Simulation summary

tetragonal In2Ni4Ca in I4/mcm
functional: r2SCAN meta-GGA
ħω_p: 3.29 eV
root mean square (RMS) electron velocity on the Fermi surface: 3.07 ×10⁵ m/s
λ × ρ0: 15.1 ×10⁻¹⁶ Ω m²
min. plasma freq.: 2.68 eV
maximum Drude plasma frequency: 4.25 eV
product of resistivity and electron mean free path along the most favourable axis: 8.80 ×10⁻¹⁶ Ω m²

tetragonal ordered In0.5Ga0.5P0.5Sb0.5 in P-4m2
functional: HSE06 hybrid DFT
computed band gap Eg: 0.44 eV

Si0.8125Ge0.1875/Si on Si(001)
functional: HSE06+SOC
conduction band discontinuity ΔEc (positive if higher in Si): -0.055 eV
valence band discontinuity ΔEv (positive if higher in Si0.8125Ge0.1875): 0.197 eV
computed energy gap of Si0.8125Ge0.1875: 0.980 eV
computed energy gap of Si: 1.123 eV

monoclinic Ga4CaO7 in C2/c, neutral oxygen-site vacancy (V_{O}), under oxygen-rich conditions
functional: HSE06 hybrid DFT
E_form: 4.04 eV

CrCl3·6H2O in C2/c
functional: r2SCAN+U+rVV10
300 K effective density of valence-band states NV: 8.1e+20 per cm³
energy separation to the next valence band of the same spin: 0.00 eV
energy spacing ΔE between the α- and β-spin valence-band tops: 0.56 eV

PuBr2Cl5 in C2/m
functional: r2SCAN+rVV10
Pu 6d orbital occupancy per atom: 2.4
Pu 5f orbital occupancy per atom: 5.0
occupied Pu 5f band centre relative to the VBM: -1.73 eV
Br 4p orbital occupancy per atom: 5.0
occupied Br 4p band centre relative to the VBM: -1.92 eV
Cl 3p orbital occupancy per atom: 5.1

TiSnO4 in I-4m2, holes
functional: r2SCAN+SOC
Seebeck coefficient at 900 K and a carrier concentration of 1e+18 cm⁻³: 853 uV/K
Seebeck coefficient at 900 K and a carrier concentration of 1e+19 cm⁻³: 655 uV/K
Seebeck coefficient at 900 K and a carrier concentration of 1e+20 cm⁻³: 457 uV/K
Seebeck coefficient at 900 K and a carrier concentration of 1e+21 cm⁻³: 259 uV/K

rhombohedral MoB2, chlorine-for-boron substitution (Cl_{B}) (site 2 of 2), substitution level 1/16
functional: DFT-LDA
remark: doubtful: it includes the strain energy of another functional's geometry
substitutional energy: 8.96 eV

monoclinic CsSb2O8P in C2/m
functional: r2SCAN meta-GGA
conduction-band density-of-states effective mass: 0.45 m0
conduction band effective density of states Nc at 300 K: 7.5e+18 per cm³
energy offset of the second conduction band from the first: 0.63 eV
hole eff. mass: 9.0 m0
hole DOS mass mdh: 17 m0
300 K effective density of valence-band states NV: 1.7e+21 per cm³

rhombohedral PtZnSr3O6 in R-3c, self-trapped hole polaron
functional: r2SCAN meta-GGA
self-trapping energy EST: 0.35 eV
energy level above the valence band maximum: 1.07 eV
strain energy of the distorted lattice: 0.72 eV

monoclinic SnZnAu4 in P2/m
functional: r2SCAN meta-GGA
mean ε2 over 800–2500 nm (interband only, no Drude term): 50

LaFeIrAsP in C222
functional: DFT (PBEsol)
average DOS within approximately ±0.2 eV of the Fermi level: 0.551 states/eV per atom

monoclinic Mg3Rb2F8 in C2/m
functional: r2SCAN shifted to the HSE06 gap
n(0): 1.37
ion-clamped dielectric constant: 1.87
refractive index at 589 nm: 1.37
zero-frequency electronic birefringence Δn(0): 0.003
birefringence value (Δn) at λ = 589 nm: 0.003
Abbe's number: 110

monoclinic C6H3F3 in C2/c, at 2 GPa
functional: HSE06+D3
mean atomic volume: 9.7 Å^3/atom
lab value: C6H3F3 (C2/c) at ambient pressure: volume = 11.65 Å³/atom (233 K, diffraction)

rhombohedral Rh8La3Sr in R3m, neutral lanthanum-site vacancy (V_{La}) (next to 1 La, 12 Rh and 3 Sr), supercell of 36 atoms
functional: DFT (PBEsol)
average DOS within approximately ±0.4 eV of the Fermi level: 0.918 states/eV per atom

Heusler LuCu2In in Fm-3m
functional: r2SCAN meta-GGA
ħω_p: 5.39 eV
root mean square (RMS) electron velocity on the Fermi surface: 7.51 ×10⁵ m/s
λ × ρ0: 13.6 ×10⁻¹⁶ Ω m²

tetragonal Zn2AgBa3 in P4/mmm
functional: r2SCAN meta-GGA
Ba 5d partial density of states at the Fermi level per eV per Ba atom: 1.27
Ag 4d partial density of states at the Fermi level per eV per Ag atom: 0.042
Zn 3d partial density of states at the Fermi level per eV per Zn atom: 0.008

rhombohedral ordered Cd0.2Hg0.4Zn0.4O in R3m
functional: SevenNet-0 (machine-learned potential)
mean atomic volume: 15.5 Å^3/atom

tetragonal Ga2Co3 in P4/mmm
functional: r2SCAN meta-GGA
remark: metallic, and in good metals electrons carry most of the heat
B/G: 2.51
longitudinal sound velocity: 5.54 km s⁻¹
transverse speed of sound: 2.83 km s⁻¹
average speed of sound: 3.17 km s⁻¹
TD: 417 K
lower limit of lattice thermal conductivity: 1.2 W/m·K

trigonal VSi2 in P3212
functional: HSE03+SOC
average DOS within approximately ±0.4 eV of the Fermi level: 0.353 states/eV per atom

monoclinic MnZn2S3 in Cc
functional: r2SCAN meta-GGA
elastic tensor component C46: -10.4 GPa

monoclinic Bi2Ga3Ba2 in C2/m
functional: r2SCAN+rVV10
imaginary part of the interband dielectric function at 0.5 eV: 12
imaginary part of the interband dielectric function at 0.75 eV: 8.6
imaginary part of the interband dielectric function at 1 eV: 13
imaginary part of the interband dielectric function at 1.25 eV: 23
imaginary part of the interband dielectric function at 1.5 eV: 21
imaginary part of the interband dielectric function at 2 eV: 17

tetragonal Rh5Sc2SiB2 in P4/mbm
functional: r2SCAN meta-GGA
phonon energy at which the cumulative resistivity at 77 K reaches 50% of its total: 13 meV

alpha-V2O5, iridium-for-vanadium substitution (Ir_{V}), substitution level 1/8
functional: r2SCAN meta-GGA
substitutional energy: 6.98 eV